First-principles data

Compound	Space group	System	Theory	Remark	Result	experiment
rhombohedral Na₅Sn₂ intermetallic	R3̄m, #166	-	DFT (r2SCAN)	without LO-TO splitting	highest zone-center phonon frequency 182 cm-1	-
Nb₂AlC MAX phase	-	-	DFT (r2SCAN)	-	density 6.41 g/cm³; cohesive energy 6.61 eV/atom; states at Fermi level 0.39 per eV per atom	density 6.44 g/cm³ (ceramic)
rhombohedral Pt₃Cu₄ intermetallic	R3m, #160	-	EAM (force field)	without LO-TO splitting	highest zone-center phonon frequency 258 cm-1	-
cubic Ca₄Au intermetallic	Pm3̄m, #221	-	DFT (r2SCAN)	-	plasma frequency 3.33 eV; rms Fermi velocity 5.41 ×10⁵ m/s; resistivity times mean free path 26.2 ×10⁻¹⁶ Ω m²; spin polarisation of current -7 %	-
interface between Cu(111) and YF₃(001) (β-YF3 structure)	-	-	r²SCAN+rVV10 with HSE06 band edges	-	electron barrier 4.18 eV	-
BiAuBr6	P-1	-	r²SCAN+rVV10 shifted to the HSE06 gap	-	refractive index at long wavelengths 2.42; electronic permittivity 5.87; refractive index at 589 nm 2.77; birefringence at long wavelengths 0.509; birefringence at 589 nm 0.836; onset of direct absorption at 1 per μm 2.23 eV	-
tetragonal yttrium iron boride YFeB	P4/nmm, #129	-	DFT (r2SCAN)	-	formation energy -0.3 eV/atom	-
rhombohedral Cd₆S₅Te	R3, #146	+1% [11̄00] uniaxial strain	PET-OMat-S+D3(BJ) (machine-learned potential)	-	volume 27 Å³/atom	-
Fm-3m Ni(111) on Fm-3m GeTe(111)	-	-	r²SCAN+rVV10 with HSE06 band edges	this method failed a lab check: a barrier's change between two metals on one substrate	electron barrier 0.13 eV; hole barrier 0.15 eV	-
tetragonal K₂AsBr₅	I4mm, #107	-	r²SCAN+rVV10	-	distance to the next valence band 0.33 eV	-
orthorhombic TcI₂Cl₂	Immm, #71	-	r²SCAN+rVV10	-	volume 28 Å³/atom	-
hexagonal Hf₂Mn₃Fe intermetallic	P6₃/mmc, #194	-	PBEsol+DMFT	-	largest lasting moment of a d shell in the paramagnet 1.856 μB; largest instantaneous moment of a d shell 2.711 μB; mass enhancement of the quasiparticles 3.202	-
tetragonal Rb₂K₂OBr₂	I4/mmm, #139	-	vdW-DF2	-	calculated band gap 0.5 eV	-
monoclinic AgPS₃	C2/m, #12	negative charge carriers (e⁻)	HSE06 + SOC	-	highest power factor over relaxation time (300 K) 5.8 ×10¹⁰ W/(m K² s); highest power factor over relaxation time (600 K) 16 ×10¹⁰ W/(m K² s); highest power factor over relaxation time (900 K) 26 ×10¹⁰ W/(m K² s)	-
CaInBi	Cmcm	-	r²SCAN+rVV10	metallic, and in good metals electrons carry most of the heat	bulk over shear modulus 1.70; longitudinal sound speed 3.36 km/s; transverse sound speed 1.93 km/s; mean sound speed 2.15 km/s; Debye temperature 201 K; minimum lattice thermal conductivity 0.40 W/(m K)	-
monoclinic sodium chromium chloride Na₂CrCl₄	P2₁/c, #14	-	r²SCAN+U	-	bulk over shear modulus 2.13; longitudinal sound speed 4.17 km/s; transverse sound speed 2.24 km/s; mean sound speed 2.50 km/s; Debye temperature 264 K; minimum lattice thermal conductivity 0.60 W/(m K)	-
chalcopyrite AgAlS₂	-	-	hybrid DFT (HSE06)	-	calculated least direct gap 3.16 eV; calculated band gap with spin-orbit coupling 3.15 eV	band gap 3.13 eV (single crystal, room-temperature gap), band gap 3.13 eV (chalcopyrite)
hexagonal Zr₂TcAl₃ intermetallic	P6₃/mmc, #194	(112̄0) face	DFT (r2SCAN)	-	work function 4.1 eV	-
trigonal cadmium zinc telluride CdZn₂Te₃	P31m, #157	-	r²SCAN+D3(BJ)	-	mean electron effective mass 0.12 m_e	-
Ba3Zn5Sc2O11	F-43m	-	DFT (r2SCAN)	-	electron density of states mass 0.46 m_e; effective density of conduction states at 300 K 7.7e+18 per cm³; distance to the next conduction band 1.36 eV; hole mass 2.9 m_e; hole density of states mass 8.3 m_e; effective density of valence states at 300 K 5.9e+20 per cm³	-
K2Cd(SeCN)4·2H2O	C2/c	-	r²SCAN+rVV10	without LO-TO splitting	highest zone-center phonon frequency 3727 cm-1	-
hexagonal Hf₂SiB₆	P6/mmm, #191	-	TM	-	density of states within about 0.2 eV of the Fermi level 0.202 states/eV per atom	-
Sm3Si6N11	P4bm	-	DFT (r2SCAN)	-	electronic permittivity 4.99; ionic permittivity 8.16; refractive index 2.23; birefringence 0.063; reflectance below the gap 0.145; electronic polarisability 33.1 Å³ per formula unit	-
monoclinic cerium magnesium sulfide CeMgS₃	P2₁/m, #11	-	DFT (r2SCAN)	-	electron mass (along b) 40 m_e	-
hexagonal RuNi₂Cu intermetallic	P6̄m2, #187	-	DFT (r2SCAN)	-	density of states within about 0.2 eV of the Fermi level 0.974 states/eV per atom; mean Fermi velocity 3.492 10⁵ m/s	-
rhombohedral zirconium tin nitride Zr₂SnN	R3̄m, #166	-	PET-MAD-S 1.6 (machine-learned potential)	-	lowest optical phonon at the zone centre (negative if imaginary) 77.76 cm⁻¹	-
hexagonal barium zinc bismuth oxide Ba₂Zn₂Bi₂O	P6₃/mmc, #194	-	r²SCAN + SOC	The undoped crystal's own electrons and holes change the coefficient by 10 μV/K or more up to 10¹⁸ per cm³ at 300 K, up to 10¹⁹ at 600 K and up to 10²⁰ at 900 K, and the second set's often at heavier doping and lower temperature too. Those values, of which some even have their sign reversed, hang on the gap, and on giving electrons and holes the same relaxation time. r2SCAN can close a real gap	undoped conductivity over relaxation time (300 K) 0.38 ×10¹⁸ per Ω m s; undoped conductivity over relaxation time (600 K) 1.3 ×10¹⁸ per Ω m s; undoped conductivity over relaxation time (900 K) 2.9 ×10¹⁸ per Ω m s	-
antifluorite Rb₂O	-	hole transport	r²SCAN + SOC	-	Seebeck coefficient at 300 K (doping 1e+18 per cm³) 831 μV/K; Seebeck coefficient at 300 K (doping 1e+19 per cm³) 632 μV/K; Seebeck coefficient at 300 K (doping 1e+20 per cm³) 435 μV/K; Seebeck coefficient at 300 K (doping 1e+21 per cm³) 243 μV/K	-
trigonal NiGeAsO₆	P3̄1c, #163	-	r²SCAN+U	-	plasma frequency 1.34 eV; rms Fermi velocity 1.53 ×10⁵ m/s; resistivity times mean free path 45.0 ×10⁻¹⁶ Ω m²; lowest plasma frequency 1.02 eV; highest plasma frequency 1.82 eV; resistivity times mean free path along best axis 26.3 ×10⁻¹⁶ Ω m²	-
orthorhombic GdAl intermetallic	Pbcm, #57	-	DFT-PBEsol	-	plasma energy (carriers by spin, majority) 1.4 eV; states at Fermi level (carriers by spin, majority) 0.33 per eV per atom; electron phonon coupling lambda (carriers by spin, majority) 0.41; transport electron phonon coupling (carriers by spin, majority) 0.42; plasma energy (carriers by spin, minority) 1.7 eV; states at Fermi level (carriers by spin, minority) 0.55 per eV per atom	-
Ruddlesden-Popper Ba₂PbO₄	-	-	B3LYP	-	calculated least direct gap 3.26 eV; calculated band gap with spin-orbit coupling 2.64 eV; density 7.09 g/cm³; energy above competing phases -25 meV/atom	optical gap 1.45 eV (from a Tauc plot, at an unstated temperature, by diffuse reflectance, on a powder), density 7.34 g/cm³ (tetragonal)
tetragonal Ir₅Sn₆Bi intermetallic	I4mm, #107	-	DFT (r2SCAN)	-	mean Bader basin volume (Ir) 21.5 Å³; mean Bader basin volume (Sn) 18.8 Å³; mean Bader basin volume (Bi) 23.8 Å³	-